As measured, CuGaTe2 (chalcopyrite, I-42d) has a band gap of 1.23 eV. CuGaTe₂ (copper gallium ditelluride) (No. 160) was studied in HSE06 hybrid DFT, where its theoretical electronic band gap equals 0.0 eV.
HfFe₆Ge₆ (hafnium iron germanide) (No. 191) was studied in AM05, where its theoretical electronic band gap equals 0.0 eV.
Within HSE06 hybrid DFT, SrCa(O₂)₂ (No. 12) is found to have a theoretical electronic band gap of 4.9 eV.
Experimentally, bulk BaY2NiO5 (Immm) has a band gap of 2.3 eV (photoemission and inverse photoemission). The (100) surface of BaY2NiO5 (Immm) (5.6 Å film) was studied in HISS (remark: not the ground state), where its theoretical electronic band gap equals 3.7 eV.
Within HSE06 hybrid DFT, LiBiO₂ (lithium bismuth oxide) (No. 129) is found to have a theoretical electronic band gap of 1.7 eV.
Within HSE06 hybrid DFT, Ca₄CuAgN₂ (calcium copper silver nitride) (No. 38) is found to have a theoretical electronic band gap of 0.0 eV.
Within HSE06 hybrid DFT, CaCu2Si (P63/mmc) is found to have a theoretical electronic band gap of 0.0 eV.
Within DFT (PBEsol), La₃As₂Se (No. 71) is found to have a theoretical electronic band gap of 0.0 eV.
NH₄ScAs₂O₇ (No. 14) was studied in HSE06 hybrid DFT, where its theoretical electronic band gap equals 6.0 eV.
RbAgZnO2 (I4mm) (on the lattice of RbKZnO2) was studied in BLYP, where its theoretical electronic band gap equals 0.2 eV.
Within r2SCAN+U, TlSrLaCuO5 (P4mm) is found to have a theoretical electronic band gap of 1.1 eV.
Within HSE06 hybrid DFT, a chemically disordered alloy of Ti₀.₅Zr₀.₅S₃ (No. 11) is found to have a theoretical electronic band gap of 1.5 eV.